First-principles data

Task: estimate the PBEsol, harmonic, on the crystal relaxed again in that result for xenotime ErPO4 (remark: without LO-TO splitting).
Answer: ω_max(Γ) 1045 cm-1
Measurements on it find a highest zone-centre phonon of 1058 cm⁻¹ (295 K, micro-Raman).

Task: estimate the r²SCAN result for monoclinic Ba1 O7 V2 Zn1 (No. 14).
Answer: elastic shear modulus 22.7 GPa, Young's modulus 59.6 GPa, Poisson's ratio 0.31, ρ 4.43 g/cc, bulk modulus (K) 48.3 GPa and universal elastic anisotropy index 0.95

Q: What does PBEsol+U give for monoclinic As2 Cd1 O7 Zn1 (No. 9) (remark: doubtful: it includes the strain energy of another functional's geometry)?
A: The mixing enthalpy with respect to C2/c Zn2As2O7 and C2/c Cd2As2O7 is 13.95 meV per atom.

Task: estimate the r²SCAN result for the (103) surface of tetragonal Au2 Ge2 Nd1 (No. 139) (Au termination above Ge).
Answer: vacuum work function 4.17 eV